First-principles data

compound & space group & functional & result & experimental value \\
\hline
TlEu(CO$_3$)$_2$ & C2/c, monoclinic & r²SCAN & on-site magnetic moment m_Eu 6.03 μB & - \\
K$_2$CdNpO$_6$ & Fm$\bar{3}$m, cubic & r²SCAN & on-site magnetic moment m_Cd 0.05 μB; on-site magnetic moment m_Np 0.08 μB; on-site magnetic moment m_O 0.13 μB & - \\
Zn$_2$Fe(PO$_4$)$_2$ & P$\bar{1}$, triclinic & r2SCAN+U & on-site magnetic moment m_Fe 3.54 μB & - \\
Heusler Pd$_2$MnSb & - & r²SCAN & on-site magnetic moment m_Pd 0.07 μB; on-site magnetic moment m_Mn 4.26 μB & ordered moment 4.4 μB (for Mn, magnetic and neutron diffraction study) \\
Mn$_2$Ni$_4$Zn$_3$ & P$\bar{3}$m1, trigonal & r²SCAN & on-site magnetic moment m_Mn 3.62 μB & - \\
HfMn & Pm$\bar{3}$m, cubic & r²SCAN & on-site magnetic moment m_Hf -0.49 μB; on-site magnetic moment m_Mn 3.29 μB & - \\
Co$_2$Pd$_5$Pt$_5$ & C2/m, monoclinic & r²SCAN & on-site magnetic moment m_Co 2.32 μB & - \\
NaPuSn2Cl8 & P-1 & r2SCAN+U & on-site magnetic moment m_Pu 4.73 μB & - \\
RaCo$_2$P$_2$ & I4/mmm, tetragonal & r²SCAN & on-site magnetic moment m_Co 0.57 μB & - \\
Rb$_2$PaCl$_4$F$_2$ & C2/m, monoclinic & r2SCAN+rVV10 & on-site magnetic moment m_Pa 0.76 μB & - \\
Mg$_2$FeO$_4$ & Fd$\bar{3}$m, cubic & r2SCAN+U & on-site magnetic moment m_Fe 3.55 μB & - \\
Ba$_2$LuTcO$_6$ & Fm$\bar{3}$m, cubic & r²SCAN & on-site magnetic moment m_Tc 1.14 μB; on-site magnetic moment m_O 0.03 μB & - \\
MgFe4P12 & Im-3 & r²SCAN & on-site magnetic moment m_Mg -0.04 μB & - \\
NiMnV$_4$O$_{12}$ & C2, monoclinic & r2SCAN+U & on-site magnetic moment m_Ni 1.70 μB; on-site magnetic moment m_Mn 4.08 μB & - \\
TiVH$_4$ & P4/mmm, tetragonal & r²SCAN & on-site magnetic moment m_Ti -0.07 μB; on-site magnetic moment m_V 1.34 μB & - \\
EuFe$_4$Al$_8$ & I4/mmm, tetragonal & r²SCAN & on-site magnetic moment m_Eu -6.68 μB; on-site magnetic moment m_Fe 2.14 μB & - \\
BaSr2Ga & Cmcm & r²SCAN & on-site magnetic moment m_Ba 0.09 μB; on-site magnetic moment m_Sr 0.05 μB & - \\
La5GaBi2 & Pbam & r2SCAN+rVV10 & on-site magnetic moment m_Ga -0.11 μB; on-site magnetic moment m_Bi -0.03 μB & - \\
C$_{12}$H$_8$Br$_2$CoN$_4$ & Pnnm, orthorhombic & r2SCAN+rVV10 & on-site magnetic moment m_Co 2.52 μB; on-site magnetic moment m_Br 0.10 μB & - \\
Zr5Au3 & P63/mcm & r²SCAN & on-site magnetic moment m_Au 0.05 μB & - \\
Mn$_3$IrTe$_8$ & R$\bar{3}$m, rhombohedral & r2SCAN+rVV10 & on-site magnetic moment m_Mn 3.56 μB; on-site magnetic moment m_Ir -0.13 μB & - \\
NiRhIr & C2/m, monoclinic & r²SCAN & on-site magnetic moment m_Ni 0.61 μB; on-site magnetic moment m_Rh 0.31 μB; on-site magnetic moment m_Ir 0.16 μB & - \\
MgTi$_2$Fe$_8$Ga & R3m, rhombohedral & r²SCAN & on-site magnetic moment m_Mg -0.15 μB; on-site magnetic moment m_Ga -0.12 μB & - \\
HfNbRu$_2$ & Pmma, orthorhombic & r²SCAN & on-site magnetic moment m_Nb 0.05 μB & - \\
CsRhNp2S4 & Cmcm & r²SCAN & on-site magnetic moment m_Rh -0.30 μB; on-site magnetic moment m_Np 3.45 μB & - \\
RhPt6Zn & P4/mmm & r²SCAN & on-site magnetic moment m_Rh 0.94 μB & - \\
FePt$_6$Au & P4/mmm, tetragonal & r²SCAN & on-site magnetic moment m_Fe 3.55 μB & - \\
Rb$_3$LiU$_3$Se$_8$ & R$\bar{3}$m, rhombohedral & r2SCAN+rVV10 & on-site magnetic moment m_U 2.01 μB & - \\
Fr$_2$NaAmI$_6$ & Fm$\bar{3}$m, cubic & r2SCAN+rVV10 & on-site magnetic moment m_Am 6.00 μB; on-site magnetic moment m_I -0.03 μB & - \\
TlUCl4 & C2/c & r2SCAN+U & on-site magnetic moment m_U 2.62 μB & - \\
Gd$_5$Au$_2$Sb & I4/mcm, tetragonal & r²SCAN & on-site magnetic moment m_Au 0.06 μB; on-site magnetic moment m_Sb -0.12 μB & - \\
Fe$_{14}$IrGa & Cmmm, orthorhombic & r²SCAN & on-site magnetic moment m_Ir 0.77 μB; on-site magnetic moment m_Ga -0.11 μB & - \\